First-principles data

* AgTaO3 (space group C2/m), -1.6% biaxial strain in the (010) plane: PBEsol softest optical mode frequency at q = 0 (negative if unstable) 36.18 cm-1, average high-frequency dielectric constant 5.226, static refractive index n(0) averaged over directions 2.286
* Pt₃Si deposited on SiGe(100): r2SCAN interfacial energy -0.12 J m⁻²
* Pd₂BaP₄ (space group I4/mmm), cell parameters taken from BaNi₂P₄: PBEsol density of states within about 0.2 eV of the Fermi energy 0.257 states/eV per atom
* Pb₃Co₁₁Si₂ (space group P4/mmm): SCAN+rVV10 density of states within about 0.4 eV of the Fermi energy 0.635 states/eV per atom, spin polarization P close to the Fermi level -37.65 %, largest local magnetic moment (spin contribution) 2.049 μ_B
* MoW₂Nb₆ (space group C2/m): r2SCAN C_abs/V of a small sphere in water (400–700 nm) 12 μm²/μm³, C_abs/V of a small sphere in water (700–1350 nm) 4.2 μm²/μm³
* SnAlMo₄C₂ (space group P6̄m2): PBEsol density of states within about 0.2 eV of the Fermi energy 0.677 states/eV per atom
* MoNa₃N₃ (space group Cc): r2SCAN ΔHf -0.55 eV/atom
* PtCoBr₆ (space group C2/m), collinear AFM, moments changing sign from one (110) plane to the next: rVV10 mean atomic volume 28.1 A^3/atom
* MgSiO₃ (space group Pbcn): r2SCAN mean atomic volume 10.8 A^3/atom; vs expt.: volume = 10.75 Å³/atom (diffraction)
* Cs₃Cm(PO₄)₂ (space group P3̄m1): r2SCAN maximum sphere-projected spin moment 6.42 μ_B
* Ca6Te5Se (space group C2/m), electrons: r2SCAN with spin–orbit coupling Seebeck coefficient S at T = 300 K and doping concentration 1e+18 cm⁻³ -489 uV/K, Seebeck coefficient S at T = 300 K and doping concentration 1e+19 cm⁻³ -294 uV/K, Seebeck coefficient S at T = 300 K and doping concentration 1e+20 cm⁻³ -120 uV/K, Seebeck coefficient S at T = 300 K and doping concentration 1e+21 cm⁻³ -27 uV/K
* Cu₄PtNb (space group F4̄3m): r2SCAN optical reflectivity R at 450 nm 50 %, optical reflectivity R at 550 nm 57 %, optical reflectivity R at 633 nm 53 %, optical reflectivity R at 650 nm 53 %
* Ce₂CsS₄ (space group Pnma): r2SCAN+rVV10 average Bader volume per Cs atom 34.6 Å^3, average Bader volume per Ce atom 19.7 Å^3, average Bader volume per S atom 32.0 Å^3
* Sr2GeN2 (space group Cmce), holes: r2SCAN with spin–orbit coupling (remark: The undoped crystal's own electrons and holes change the coefficient by 10 μV/K or more up to 10²⁰ per cm³ at 300 K, up to 10²⁰ at 600 K and up to 10²⁰ at 900 K, and the second set's often at heavier doping and lower temperature too. Those values, of which some even have their sign reversed, hang on the overlap, and on giving electrons and holes the same relaxation time. r2SCAN can close a real gap. HSE06 gives these bands a gap of 0.01 eV) Seebeck coefficient S at T = 900 K and doping concentration 1e+18 cm⁻³ -20 uV/K, Seebeck coefficient S at T = 900 K and doping concentration 1e+19 cm⁻³ -17 uV/K, Seebeck coefficient S at T = 900 K and doping concentration 1e+20 cm⁻³ 7 uV/K, Seebeck coefficient S at T = 900 K and doping concentration 1e+21 cm⁻³ 52 uV/K
* CaSiF6 (space group R-3), +1% uniaxial strain along [0001]: HSE06 c 13.82 Å, nearest-neighbor distance averaged over all atoms 1.764 Å, min. F–1NN distance 1.693 Å, maximum first-shell F–neighbour separation r_max 1.693 Å; vs expt.: unstrained CaSiF6 (R-3): a = 5.35, c = 13.583 Å (laboratory powder X-ray diffraction)
* CrCoMg₁₄O₁₆ (space group P4/mmm): HSE06 largest absolute integrated magnetization in any Cr atomic sphere 2.89 μ_B, largest absolute integrated magnetization in any Co atomic sphere 2.28 μ_B
* BeSrRbBr₅ (space group C2/c): r2SCAN+rVV10 electron DOS effective mass 0.39 m_0, effective density of states for electrons at T = 300 K 6.1e+18 per cm³, energy of the next conduction band above the lowest one 0.61 eV, hole effective mass mh* 4.6 m_0, valence band DOS mass 5.2 m_0, Nv at 300 K 3e+20 per cm³
* VRb₃O₃S (space group R3c): r2SCAN+rVV10 shifted to the HSE06 gap refractive index at 589 nm (E ⊥ c) 1.81, nc(589 nm) 1.89
* ReOsO₆, 2D sheet, +1.6% in-plane biaxial strain: r2SCAN density of states within about 0.2 eV of the Fermi energy 0.283 states/eV per atom, spin polarization P close to the Fermi level 29.66 %, largest local magnetic moment (spin contribution) 0.684 μ_B, mean in-plane stress (σxx + σyy)/2 (negative in compression) 5.333 N/m
* Sc6Sn2CN (space group P4/mmm): r2SCAN mean atomic volume 18.0 A^3/atom
* EuMo6Se8 (space group R-3): r2SCAN calculated density 7.04 g/cm³
* TaN(101̄1) [P6̄2m] grown on tetragonal SrMoO₄(001): r2SCAN+rVV10 (remark: this method failed a lab check: work of separation) work of interfacial separation 1.72 J m⁻²
* Sc₂KF₇ (space group Cmmm), Ba_K defect: r2SCAN with HSE06 band edges (remark: further charges may be stable; Its formation energy is below zero at every Fermi level, so either the crystal takes up this defect in bulk, or a competing phase that would limit it isn't listed) number of singly occupied orbitals in the +1 charge state 0.00, number of singly occupied orbitals in the 0 charge state 1
* Sr2NiGe (space group R3m): r2SCAN+rVV10 average QTAIM charge of Sr 0.94 e, average QTAIM charge of Ni -0.74 e, average QTAIM charge of Ge -1.15 e